Calculated properties

Calculations on Hf2CoP2 (P6_3/mmc, no. 194) with r2SCAN yield a dNN(Co–P) of 2.19 Å and a dNN(Hf–P) of 2.60 Å.
When PtS (P42/mmc) is measured, the formation enthalpy is -82.43 kJ/mol, or -0.42714 eV/atom (cooperite, 298.15 K). Calculations on tetragonal PtS with BEEF-vdW, with its ensemble's spread yield a ΔHf of -0.41 eV per atom.
With r²SCAN+U, we obtain for Ba2VO4 (I4/mmm) a hole effective mass mh* in the (001) plane of 2.4 mₑ.
With the RPA on formation and cohesion (on r²SCAN's orbitals), we obtain for Fe3Co4Si (I4/mmm, no. 139) an atomisation energy per atom within the random phase approximation (RPA) of 4.44 eV per atom.
Calculations on WMo2Ru3 (P-6m2, no. 187) with vdW-DF2 yield a density of states within about 0.4 eV of the Fermi energy of 0.928 states/eV per atom.
With r2SCAN, we obtain for Sc2Rh3Ge5 (Cmc2_1, no. 36) a bulk modulus of 140 GPa.
Calculations on the rhombohedral antimony(0001)/hexagonal Al5C3N(0001) interface with r²SCAN+rVV10 (remark: this method failed a lab check: work of separation) yield a work of separation of 0.385 J m⁻².
Calculations on amorphous In48Ga36Sn16 oxide with r²SCAN+rVV10 (remark: a learned potential made the glass; this method failed its lab check; its conductivities tend to be low) yield a kAF (T = 100 K) of 0.442 W m-1 K-1, a kAF (T = 150 K) of 0.582 W m-1 K-1, a kAF (T = 200 K) of 0.678 W m-1 K-1, a kAF (T = 250 K) of 0.744 W m-1 K-1, a kAF (T = 400 K) of 0.847 W m-1 K-1 and a kAF (T = 500 K) of 0.877 W m-1 K-1.
Calculations on La on Ba's site in Ba4Nb2O9 (P63/m) (site 2b at 0 0 0) with HSE06 yield a (+/3-) charge transition level above the VBM of 4.36 eV and a (+/3-) charge transition level below the CBM of 0.79 eV.
With HSE06, we obtain for O replacing Cl in CdSbS2Cl (Pnma, no. 62) a (3+/-) charge transition level above the VBM of 0.63 eV and a (3+/-) charge transition level below the CBM of 1.78 eV.
With r2SCAN, we obtain for HfNi4Zn (F-43m, no. 216) (remark: metallic, and in good metals electrons carry most of the heat) a B/G of 2.39, a P-wave velocity VP of 5.34 km s⁻¹, a transverse sound velocity of 2.77 km s⁻¹, an average acoustic velocity of 3.10 km s⁻¹, a Debye temperature TD of 398 K and an amorphous limit of the lattice thermal conductivity of 1.1 W m-1 K-1.
Calculations on a neutral Zn vacancy in Ru9Zn7Sb8 (Fm-3m, no. 225) (4b lattice site, (x, y, z) = (0.5, 0.5, 0.5), Zn-rich chemical potential limit) with r2SCAN yield a defect formation enthalpy ΔHf of 1.44 eV.
Calculations on the B2 ErMg(110)/rhombohedral zinc hexafluorostannate (01-12) interface with r²SCAN+rVV10 with HSE06 band edges (remark: this method failed a lab check: a barrier's change between two metals on one substrate; 4f levels left out) yield a ΦBn of 0.665 eV and a ΦBp of 5.66 eV.
Calculations on Ti5Mn (P4/mmm, no. 123) with r2SCAN yield a Ti 3d partial density of states at the Fermi level per eV per Ti atom of 0.93 and a Mn 3d partial density of states at the Fermi level per eV per Mn atom of 0.41.
With r2SCAN, we obtain for Y3BiO7 (Cmcm, no. 63) a ρ of 6.42 g/cm³, a decomposition energy (negative if stable) of 11 meV/atom and a crystal binding energy relative to isolated atoms of 6.12 eV per atom.
Experiment gives CeIn3 (Pm-3m) an ordered moment of 0.5 μB (cubic AuCu3 type, for Ce, neutron diffraction). With optB88-vdW, we obtain for CeIn3 (Pm-3m, no. 221) a spin moment at the Ce site of 0.87 Bohr magnetons.
With PBEsol, we obtain for GeTiO4 (Cmmm) (remark: doubtful: two programs disagree under PBEsol) a min. optical phonon freq. at Γ (imag. as negative) of 118.8 cm⁻¹, a direction-averaged lattice contribution to the thermal conductivity at 300 K of 20.05 W m-1 K-1 and a direction-averaged lattice contribution to the thermal conductivity at 300 K with every element isotopically pure of 20.40 W m-1 K-1.
With HSE06, we obtain for KHgMn2Cl8 (P-1, no. 2) a largest unsigned sphere-projected magnetic moment among manganese sites of 4.15 Bohr magnetons.
With r²SCAN with HSE06 band edges, we obtain for Si replacing B in BaAl(BO3)F2 (P-62c, no. 190) (under the most favorable growth conditions for the defect) a defect formation energy at the valence band maximum (q = +1) of -3.43 eV, a defect formation energy at the valence band maximum (q = 0) of 2.99 eV, a defect formation energy at the valence band maximum (q = -1) of 8.82 eV, a defect formation energy at the valence band maximum (q = -2) of 16.68 eV and a defect formation energy at the valence band maximum (q = -3) of 24.57 eV.
Calculations on a film of cubic magnesium sulfide (100) on triclinic HZO(001) [baddeleyite (001)] with r²SCAN+rVV10 with HSE06 band edges yield a band offset VBM(MgS) − VBM(HfZrO4) of 1.74 eV and a band offset CBM(MgS) − CBM(HfZrO4) of 0.207 eV.
With r2SCAN, we obtain for B19 MoPt(100) (MoPt-terminated, with MoPt beneath) an outward relaxation of surface Mo atoms relative to the slab center of -0.08 Å and an outward relaxation of surface Pt atoms relative to the slab center of -0.02 Å.
Calculations on Na3LaTa4O12F2 (R-3m, no. 166) with r2SCAN yield a bulk modulus of 146 GPa.
Calculations on Co3Ir5(20-1) (C2/c, no. 15) with r2SCAN yield a surface energy of 2.27 J m⁻².
With r2SCAN, we obtain for Ag3TcBr2F6 (C2/m, no. 12) a mean atomic volume of 17.9 Å³/atom.